First-principles data

| Crystal | Symmetry | Case | Method | Remark | Calculated energy band gap [eV] | measured |
|---|---|---|---|---|---|---|
| Nb2RaXe5F22 | Fmmm | - | r²SCAN | - | 3.45 | - |
| SnInAu2 | R3m | - | LDA | - | 0.00 | - |
| W8GaSc7Sr16O48 | P-1 | - | r2SCAN+U | - | 0.95 | - |
| SnCu2AgF8 | C2/m | - | HSE06 | - | 0.16 | - |
| KYBeF6 | P21/m | - | HSE06 | - | 9.84 | - |
| NbI5 | P-1 | - | BLYP | it relaxed far from the starting structure | 1.03 | NbI5 (phase not stated): band gap = 1.0 eV |
| AgCs2F4 | Cmce | structure from r2SCAN relaxation | LC-ωPBE | - | 8.18 | AgCs2F4 (phase not stated): optical gap = 2.2 eV (optical absorption) |
| AlRuCoGe | F-43m | - | HSE06 | - | 0.00 | - |
| Ga3InP2Sb2 | Cmm2 | - | B3PW91 | - | 0.81 | - |
| Pb2RbBr5 | I4/mcm | - | r2SCAN+rVV10 | - | 3.35 | optical gap = 3.47 eV (polarized optical absorption edge) |
| Al12V3Ta | P4_2/mnm | - | PBEsol | - | 0.00 | - |
| γ-TaNO | - | - | PBEsol | - | 2.19 | optical gap = 2.15 eV (roughly, at an unstated temperature) |
| Ruddlesden-Popper ZrBa2O4 | I4/mmm | biaxially strained by -4.5% in the (001) plane | HSE06 | - | 4.78 | - |
| SeBr3 | Cm | lattice fixed to that of TeBr3 | DD-r2SCANH | - | 3.08 | - |
| Cu6Co3TiZr2 | Fmmm | biaxially strained by -1.6% in the (001) plane | HISS | - | 0.00 | - |
| Cr2FeNaO8 | C2/m | - | r2SCAN+U | - | 2.18 | - |
| AlBN2 | Pmn2_1 | - | sX-LDA | - | 5.32 | - |
| Sb2SiTe4 | R-3m | - | r²SCAN | - | 0.38 | - |
| Al2AuAg | P4mm | - | MS2 | - | 0.00 | - |
| Zn2CdO3 | P3m1 | biaxially strained by +2.25% in the (10-10) plane, cell otherwise fixed | LDA | - | 0.00 | - |
| Nb2Ru3Co | R-3m | on the lattice of Nb2Fe3Co | HSE03 | - | 0.00 | - |
| 2H-BaMnO3 | P63/mmc | - | HSE06 | - | 3.92 | - |
| SnAu2Y2(100) surface | P4_2/mnm | 11.7 Å thick film | HSE06 | - | 0.00 | - |
| Sn2Al2Ba3 | Immm | - | HSE06 | - | 0.00 | - |
| InCsI4 | P2_1/c | - | HSEsol | - | 3.18 | - |
| MoCrNb4B4 | P4/m | lattice fixed to that of Nb4CrFeB4 | HSE06 | - | 0.00 | - |
| BeH2 | I-42d | -2.4% axial strain in the [100] direction | GW (G0W0 from HSE06) | - | 7.67 | - |
| HgSnB4C16N16 | P-3m1 | - | HSE06+D3 | - | 4.71 | - |
| ScBiO3 | R3c | lattice fixed to that of BiGaO3 | evGW@r2SCAN | - | 4.30 | - |
| MnAu3NaTe4 | P-43m | - | HSE06 | - | 0.00 | - |
| ScCdRbS3 | P2_1/m | - | HSE06 | - | 3.20 | - |
| Sn2Al3CoZr3 | P-62m | - | r²SCAN | - | 0.00 | - |